{"formula": "PdSe", "sg": "P63/mmc", "observed": "PdSe (B34, P42/m): band gap 0.2 eV (polycrystal, thermal gap, n-type)", "xc": "HSE03", "computed band gap [eV]": 0.0}
{"formula": "Al2 N1 P1", "sg": "R-3m", "xc": "PET-OMAD-S (machine-learned potential)", "bulk modulus [GPa]": 158}
{"formula": "Li1 P3 Si2", "sg": "Cc", "xc": "GW (G₀W₀@r2SCAN)", "computed band gap [eV]": 1.7}
{"formula": "Cu2 Ge1 O4 Zn1", "sg": "P2/c", "xc": "HSE06+D3", "net spin moment [μB per atom]": 0.0}
{"formula": "NaCl-type ScS", "xc": "LDA (VWN)", "N(E) within ~0.2 eV of EF [states/eV per atom]": 0.511, "average Fermi velocity [10⁵ m/s]": 7.442, "direction-averaged Drude plasma frequency [eV]": 6.750, "directionally averaged resistivity–mean free path product [10⁻¹⁶ Ω m²]": 8.505}
{"formula": "B20 RuSi", "xc": "DFT (PBEsol)", "mean atomic volume [Å3/atom]": 13}
{"formula": "Ga3Al3NP5", "sg": "Pmm2", "xc": "DFT (PBE)", "mean atomic volume [Å3/atom]": 19}
{"formula": "pirquitasite (Ag2ZnSnS4)", "sg": "I-4", "xc": "r2SCAN with independent particles and r2SCAN's gap", "high-frequency dielectric constant ε∞ in the independent-particle approximation": 7.16, "polarization anisotropy of the absorption onset [eV]": 0.20}
{"formula": "ZnSiN2", "sg": "R-3m", "case": "-0.8% biaxial strain in the (0001) plane", "xc": "mBJ", "hole conductivity effective mass (directional harmonic mean) [m₀]": 0.731}
{"formula": "B2 Ga1 N2 P1", "sg": "I-4m2", "xc": "r2SCAN meta-GGA", "remark": "without LO-TO splitting", "highest optical phonon frequency at Γ [cm^-1]": 943}
{"formula": "As1 O4 Sb1", "sg": "P21/m", "xc": "DFT (PBEsol)", "theoretical density [g/cc]": 4.82}
{"formula": "CsAu(IO3)4", "sg": "C2", "xc": "r2SCAN meta-GGA", "net spin moment [μB per atom]": 0.0}
{"formula": "B2 F7 Rb1", "sg": "C2", "xc": "r2SCAN+rVV10", "E_f [eV atom⁻¹]": -3.2}
{"formula": "Ga1 Li1 S2", "sg": "I-42d", "observed": "Ga1 Li1 S2 (Pna21): optical gap 4.02 eV (at 80 K, from a Tauc plot of absorption, on a single crystal)", "xc": "HSE06 hybrid DFT", "computed smallest direct gap [eV]": 4.27}
{"formula": "Lu3 P3 S2 Zn2", "sg": "R3m", "case": "non-spin-polarized", "xc": "r2SCAN+rVV10", "rigidity modulus [GPa]": 48, "Young's modulus E [GPa]": 122}
{"formula": "Cu2 Li1 Nb1 S4", "sg": "P-42m", "xc": "r2SCAN meta-GGA", "computed smallest direct gap [eV]": 2.11}
{"formula": "Ba2 Hg1 O3", "sg": "R-3m", "xc": "r2SCAN, of the electrons alone", "birefringence": 0.186, "refractive index": 1.929}
{"formula": "SrCaCr2O4", "sg": "P4/mmm", "xc": "r2SCAN+rVV10", "mean atomic volume [Å3/atom]": 13}
{"formula": "C2 Mo3 N2 Nb1", "sg": "P3m1", "xc": "MACE-MPA-0 (machine-learned potential)", "bulk modulus [GPa]": 378}
{"formula": "Ba2 Ga5 In3", "sg": "P-4m2", "xc": "r2SCAN meta-GGA", "E_f [eV atom⁻¹]": -0.5}
{"formula": "La1 N5 Th3", "sg": "P3m1", "case": "H_i defect", "xc": "the study of a defect (r2SCAN, against HSE06's band edges)", "defect formation energy for a midgap Fermi level, minimized over the allowed atomic chemical potentials [eV]": 0.28}
{"formula": "Al1 Mo2 N1", "sg": "P63/mmc", "xc": "PW91", "remark": "doubtful: it includes the strain energy of another functional's geometry", "E_f [eV atom⁻¹]": -0.2}
{"formula": "Cu1 Fe1 Mn6", "sg": "Pm-3", "case": "neutral v_Cu defect, 32 atoms per supercell", "xc": "DFT (PBE)", "remark": "doubtful", "average outward movement of the atoms coordinating the defect site [Å]": -0.082, "largest displacement of a host atom [Å]": 0.082}
{"formula": "Be1 Ge1 Li1", "sg": "P4/nmm", "xc": "r2SCAN meta-GGA", "mean atomic volume [Å3/atom]": 14}